Task: estimate the HISS result for Ir4As4TeSe3 (R3) (remark: without LO-TO splitting).
Answer: highest zone-center phonon frequency 295 cm⁻¹

Q: What does PET-OMat-S (machine-learned potential) give for Zn2PBr (I-42d) (remark: without LO-TO splitting)?
A: The highest zone-center phonon frequency is 396 cm⁻¹.

Q: What does MACE-MPA-0 (machine-learned potential) give for Zr4BN3 (Pm-3m) (remark: without LO-TO splitting)?
A: The highest zone-center phonon frequency is 516 cm⁻¹.

Task: estimate the r2SCAN result for L12 TiPd3 (+1% (001) biaxial strain) (remark: without LO-TO splitting).
Answer: highest zone-center phonon frequency 213 cm⁻¹

Task: estimate the PBEsol result for MgTi4InN2 (P-6m2) (remark: without LO-TO splitting).
Answer: highest zone-center phonon frequency 607 cm⁻¹

Task: estimate the PBEsol result for Nb2TiMo3 (Cmm2) (remark: without LO-TO splitting).
Answer: highest zone-center phonon frequency 255 cm⁻¹

Task: estimate the PBEsol result for MgZr2Ir3 (P4/mmm) (remark: without LO-TO splitting).
Answer: highest zone-center phonon frequency 353 cm⁻¹

Q: What does PBEsol give for delta-Al3Ni2 (P-3m1) (-3% uniaxial strain along [11-20]) (remark: without LO-TO splitting)?
A: The highest zone-center phonon frequency is 397 cm⁻¹.

Q: What does PBEsol give for BeHgZn2S4 (I-42m) (remark: without LO-TO splitting)?
A: The highest zone-center phonon frequency is 550 cm⁻¹.

Task: estimate the PET-MAD-S 1.6+D3(BJ) (machine-learned potential) result for Ba2ZnSeO6 (Fm-3m) (-1.2% (001) biaxial strain) (remark: without LO-TO splitting).
Answer: highest zone-center phonon frequency 637 cm⁻¹

Task: estimate the r2SCAN result for Fe4Al3Si (P4/mmm) (remark: without LO-TO splitting).
Answer: highest zone-center phonon frequency 399 cm⁻¹

Task: estimate the r2SCAN result for SrCuTeF (P4/nmm) (uniaxially strained by +2.4% along [100]) (remark: without LO-TO splitting).
Answer: highest zone-center phonon frequency 270 cm⁻¹

Task: estimate the r2SCAN result for Fe6ZnGe (P4/mmm) (remark: without LO-TO splitting).
Answer: highest zone-center phonon frequency 308 cm⁻¹

Q: What does LDA give for Ag2CdGeS2Te2 (Fmm2) (remark: without LO-TO splitting)?
A: The highest zone-center phonon frequency is 315 cm⁻¹.

Task: estimate the PBEsol result for AgZr6Sn (P-6m2) (remark: without LO-TO splitting).
Answer: highest zone-center phonon frequency 212 cm⁻¹

Task: estimate the PBEsol result for Cd3PBrI2 (Pm) (-0.75% uniaxial strain along [010]) (remark: without LO-TO splitting).
Answer: highest zone-center phonon frequency 349 cm⁻¹

Task: estimate the r2SCAN+rVV10 result for C16H20NiO10 (P-1) (remark: has imaginary modes; without LO-TO splitting).
Answer: highest zone-center phonon frequency 3555 cm⁻¹

Q: What does PET-MAD-S 1.6+D3(BJ) (machine-learned potential) give for CH2ClI (Pna21) (at a pressure of 2 GPa) (remark: without LO-TO splitting)?
A: The highest zone-center phonon frequency is 3205 cm⁻¹.

Q: What does PBEsol give for ZrV2C2 (Immm) (remark: without LO-TO splitting)?
A: The highest zone-center phonon frequency is 704 cm⁻¹.

In experiments on CdO (rocksalt, Fm-3m), the highest zone-centre phonon is 262 cm⁻¹ (infrared measurements).
Q: What does r2SCAN give for CdO (Pm-3n) (remark: without LO-TO splitting)?
A: The highest zone-center phonon frequency is 558 cm⁻¹.

Q: What does MACE-MPA-0 (machine-learned potential) give for IrInO4 (I41md) (remark: without LO-TO splitting)?
A: The highest zone-center phonon frequency is 687 cm⁻¹.

Task: estimate the r2SCAN result for SrLa2Cu2O6 (I4/mmm) (remark: without LO-TO splitting).
Answer: highest zone-center phonon frequency 614 cm⁻¹

Task: estimate the PET-MAD-S 1.6+D3(BJ) (machine-learned potential) result for ordered In0.875Al0.125Sb (R3m) (remark: without LO-TO splitting).
Answer: highest zone-center phonon frequency 312 cm⁻¹

Q: What does PBEsol give for Heusler TiCo2Sn (remark: without LO-TO splitting)?
A: The highest zone-center phonon frequency is 229 cm⁻¹.

Q: What does r2SCAN give for YAl7N8 (P3m1) (remark: without LO-TO splitting)?
A: The highest zone-center phonon frequency is 779 cm⁻¹.

Task: estimate the SevenNet-l3i5 (machine-learned potential) result for Ag2RuBr6 (Fm-3m) (same cell size and shape as K2RuBr6) (remark: without LO-TO splitting).
Answer: highest zone-center phonon frequency 227 cm⁻¹

Task: estimate the r2SCAN result for SrYBS4 (P21/m) (remark: has imaginary modes; without LO-TO splitting).
Answer: highest zone-center phonon frequency 648 cm⁻¹

Task: estimate the r2SCAN+U result for Na3Co(CO3)2Cl (Fd-3) (remark: without LO-TO splitting).
Answer: highest zone-center phonon frequency 1541 cm⁻¹

Task: estimate the PET-OMat-S (machine-learned potential) result for Ga2AlPSb2 (P3m1) (remark: without LO-TO splitting).
Answer: highest zone-center phonon frequency 332 cm⁻¹

Q: What does Stillinger-Weber (force field) give for ordered Hg0.25Zn0.75S (Cm) (remark: without LO-TO splitting)?
A: The highest zone-center phonon frequency is 462 cm⁻¹.

Task: estimate the r2SCAN+U+rVV10 result for CsTl2MnCl5 (I4/mcm) (remark: without LO-TO splitting).
Answer: highest zone-center phonon frequency 302 cm⁻¹

Q: What does r2SCAN give for ordered InP0.2As0.8 (I-4m2) (+2.4% (001) biaxial strain) (remark: without LO-TO splitting)?
A: The highest zone-center phonon frequency is 293 cm⁻¹.